Ba8Sr2Ag in C2/m; DFT-r2SCAN; field gradient Vzz (Sr): 1.98 ×10²¹ V/m²; field gradient's asymmetry (Sr): 0.43; quadrupole coupling size (Sr): 14.6 MHz; highest NQR line (Sr): 2.39 MHz; field gradient Vzz (Ag): -3.06 ×10²¹ V/m²; field gradient's asymmetry (Ag): 0.53
tetragonal CaAl3Zn in I4mm; LAK (remark: doubtful: it includes the strain energy of another functional's geometry); formation energy: -0.27 eV/atom
cubic CaY12Ni6 in Im-3; DFT-r2SCAN; density: 4.93 g/cm³
BaZnF4 in I4/mcm; DFT-r2SCAN; distance to the next valence band: 0.00 eV
tetragonal MgZnC in P4_2/mmc; vdW-DF3-opt1; energy relative to the F-43m order: 86.66 meV/atom
tetragonal Sr2La4Bi3O2 in I4/mmm; r2SCAN+rVV10; elastic constant (C11): 102 GPa; elastic constant (C12): 46.5 GPa; elastic constant (C13): 30.8 GPa; elastic constant (C33): 97.6 GPa; elastic constant (C44): 28.7 GPa; elastic constant (C66): 34.3 GPa
Li2ZnBr4 in P-42m; DFT-r2SCAN; density: 3.470 g/cm³; mean distance to the nearest neighbour: 2.456 Å; lattice constant a: 5.876 Å; lattice constant c: 5.528 Å; mean distance from the Zn site to its 4 nearest neighbours: 2.426 Å
rhombohedral Nd4HgS2 in R-3m; Meep, on r2SCAN; wire-grid extinction ratio at 365 nm: 13.8 dB; wire-grid transmittance at 365 nm: 62 %
orthorhombic Sc2CuSe in Cmcm; DFT-r2SCAN; shear modulus: 46.5 GPa; Young's modulus: 119 GPa; Poisson ratio: 0.28; density: 5.05 g/cm³; hydrostatic bulk modulus: 89.4 GPa; universal anisotropy index: 0.94
trigonal ordered Ga0.25Al0.75As0.75Sb0.25 in P3m1, under biaxial strain of +2.4% in the (0001) plane, other dimensions fixed; PET-MAD-S 1.6 (machine-learned potential) (remark: without LO-TO splitting); highest zone-center phonon: 362 cm-1
monoclinic C3H6N7NaO2 in C2/c; r2SCAN+rVV10; electron effective mass: 11.00 m_e
orthorhombic MnVSb2O8 in Cmmm, 121Sb Mössbauer parameters; DFT-r2SCAN; isomer shift against InSb (Sb): 7.69 mm/s; quadrupole coupling (Sb): -3.67 mm/s; field gradient Vzz (Sb): 8.37 ×10²¹ V/m²; field gradient's asymmetry (Sb): 0.34
monoclinic Y2Mo2C3 in C2/m; DFT-r2SCAN; magnetic moment: 0.00 μB/atom
trigonal VW4Mo in P-3m1; DFT-r2SCAN; bulk modulus: 293 GPa
monoclinic Fe2Pt3Cu2 in C2/m; MACE-MPA-0 (machine-learned potential); volume: 13.7 Å³/atom
V2MoAu in P4/nmm; r2SCAN + SOC; orbital moments (spins along a, Au): 0.002 μB
monoclinic Pb2SnZnTe4 in C2/m; SevenNet-l3i5 (machine-learned potential); lowest optical phonon at the zone centre (negative if imaginary): -67.26 cm⁻¹
Sr2PtAgN in P4/mmm; DFT-r2SCAN; states at Fermi level with spin-orbit coupling: 0.35 per eV per atom
luzonite-type In0.25Ga0.75P, P-on-In antisite; r2SCAN with HSE06 band edges; transition level above valence band (+2/+1): 1.13 eV; transition level below conduction band (+2/+1): 0.92 eV; transition level above valence band (+1/0): 1.26 eV; transition level below conduction band (+1/0): 0.78 eV; transition level above valence band (0/-1): 1.89 eV; transition level below conduction band (0/-1): 0.15 eV
tetragonal Pb4CdSe5 in I4/mmm; GFN1-xTB (tight binding) (remark: without LO-TO splitting); highest zone-center phonon: 172 cm-1
orthorhombic Ca2SiO4 (100)/cubic GaSb (110) junction; r2SCAN+rVV10 with HSE06 band edges; valence offset (film less substrate): -2.49 eV; conduction offset (film less substrate): 2.83 eV
trigonal BaIrSbO6(11-20) slab in P312, 8.0 Å thick; HISS (remark: doubtful: the run may have ended in a false, metastable or unconverged electronic or spin state); surface ionization energy: 5.97 eV
cubic Fe3Si in Fm-3m, -1.6% [001] uniaxial strain; DFT-HSE06; density of states within about 0.2 eV of the Fermi level: 0.297 states/eV per atom; spin polarisation near the Fermi level: -20.36 %; largest spin moment on one atom: 2.963 μB; energy relative to the unstrained cell: -31.80 meV/atom; uniaxial stress, positive in tension: 10.47 GPa [expt.: unstrained Fe3Si (Fm-3m): ordered moment 1.2 μB (for Fe)]
tetragonal MnGe2Te2F2 in P-4m2; DFT-r2SCAN; volume: 20.9 Å³/atom